compound  space group  case  theory  remark  result  observed
ScZrNiSi2  C2/m, No. 12  -  DFT (r2SCAN)  -  mean Bader charge (Sc) 1.55 e; mean Bader charge (Zr) 1.35 e; mean Bader charge (Ni) -0.86 e; mean Bader charge (Si) -1.02 e  -
film of CoGa3(100) on HfN(100)  -  -  r2SCAN+rVV10  -  work of separation 2.10 J/m²; shortest distance across 2.02 Å; contact potential 2.07 eV  -
CrAsO4  Cmmm  -  r2SCAN+U shifted to the HSE06 gap  -  refractive index at long wavelengths 2.10; electronic permittivity 4.43; refractive index at 589 nm 2.15; birefringence at long wavelengths 0.159; birefringence at 589 nm 0.166; Abbe number 31  -
Sr2Pt3O8 (20-25)  R-3m, No. 166  top layer Sr, then 4 O, from the bulk band edges  hybrid DFT (HSE06)  -  surface electron affinity 2.53 eV  -
Na2TiN2  P-3m1  -  DFT (r2SCAN)  -  formation energy -0.74 eV per atom  -
Ca2HgO2Br2  C2/m  -  DFT (r2SCAN)  -  elastic constant (C46) 7.0 GPa  -
NiTa2F12  P-1, No. 2  -  r2SCAN+U+rVV10 and HSE06  -  static dielectric constant 5.3  -
MgPtAl3  P2_1/m, No. 11  -  DFT (r2SCAN)  -  plasma frequency 5.39 eV; rms Fermi velocity 7.31 ×10⁵ m/s; resistivity times mean free path 13.3 ×10⁻¹⁶ Ω m²; lowest plasma frequency 4.54 eV; highest plasma frequency 6.29 eV; resistivity times mean free path along best axis 10.1 ×10⁻¹⁶ Ω m²  -
BaPt2SnBi  P2_1/m, No. 11  -  r2SCAN+rVV10  -  interband ε2 (0.5 eV) 43; interband ε2 (0.75 eV) 48; interband ε2 (1 eV) 40; interband ε2 (1.25 eV) 26; interband ε2 (1.5 eV) 22; interband ε2 (2 eV) 15  -
SrIr4B4 (100)  P4_2/n, No. 86  top layer Sr, then Ir and, on the other side, top layer Ir, then IrB  DFT (r2SCAN)  -  mean surface energy 1.70 J/m²; mean tensile surface stress averaged over directions -0.1 N/m  -
Mg3AgIn4  C2/m, No. 12  -  DFT (r2SCAN)  -  interband ε2 (0.5 eV) 138; interband ε2 (0.75 eV) 87; interband ε2 (1 eV) 56; interband ε2 (1.25 eV) 38; interband ε2 (1.5 eV) 34; interband ε2 (2 eV) 17  -
CuAl3As2Se2  P-4m2, No. 115  at 300 kelvin  DFT (r2SCAN)  -  median free path (heat carriers) 83 nm; median speed (heat carriers) 2.5 km/s; median lifetime (heat carriers) 32 ps  -
monoclinic germanium monophosphide  -  -  r2SCAN+rVV10 and r2SCAN  -  electron Frohlich coupling 0.085; electron polaron binding 3.2 meV; electron polaron mass 0.41 m_e; hole Frohlich coupling 0.115; hole polaron binding 4.4 meV; hole polaron mass 0.39 m_e  -
YMg3Rh  P21/m  -  DFT (r2SCAN)  -  interband ε2 (0.5 eV) 90; interband ε2 (0.75 eV) 69; interband ε2 (1 eV) 47; interband ε2 (1.25 eV) 30; interband ε2 (1.5 eV) 22; interband ε2 (2 eV) 15  -
VMo4Ir5 (110)  P4/mmm, No. 123  5.8-Å-thick slab  hybrid DFT (HSE06)  doubtful: it includes the strain energy of another functional's geometry  surface energy 3.63 J/m²  -
CdSnSbP  Cc  (001) surface, ending in half a plane of SbP over CdSn  r2SCAN+rVV10  -  mean surface energy 0.69 J/m²; mean tensile surface stress averaged over directions 1.0 N/m  -
KCuIrBr6  C2, No. 5  -  r2SCAN+rVV10  -  hole mass (at 3° from [10−1]) 2.7 m_e; hole mass (along b) 3.7 m_e; hole mass (along [101]) 10 m_e  -
Sb2S2Se  R-3m, No. 166  -  HSE06+D3  -  calculated band gap 0.99 eV  Sb2S2Se (alloy, Pnma): band gap = 1.42 eV (film, optical transmission)
Ag5SbS4  Immm, No. 71  -  DFT (r2SCAN)  -  energy above hull 107 meV/atom; cohesive energy 2.95 eV/atom; density 6.24 g/cm³; formation energy with spin-orbit coupling -0.078 eV/atom  Ag5SbS4 (stephanite, Cmc21): density = 6.25 g/cm³ (specific gravity)
AgInSnS4  Imma, No. 74  -  HSE06+SOC  -  undoped carriers of each sign (900 K) 1.2e+16 per cm³  -
Ba3ZnON2  P4/mmm, No. 123  promethium dopant on a barium site (Pm_Ba), Wyckoff site 2h, x = 0.5, y = 0.5, z = 0.28  hybrid DFT (HSE06)  further charges may be stable; 4f levels left out  transition level above valence band (+1/0) 1.29 eV; transition level below conduction band (+1/0) 0.00 eV  -
film of Cu(001) on fluorite-structured BaF2(111)  -  -  r2SCAN+rVV10  this method failed a lab check: a work of adhesion's change between two substrates  work of separation 0.520 J/m²; work of adhesion (at most twice the metal's surface energy) 0.515 J/m²; contact angle 138 degrees  -
Ta8Ru3Zn  P4/mmm  -  hybrid DFT (HSE06)  -  bulk modulus 236 GPa  -
InGeTe3  R-3, No. 148  at 600 kelvin  r2SCAN+rVV10  -  median speed (heat carriers along the worst direction) 1.1 km/s; median lifetime (heat carriers along the worst direction) 22 ps  -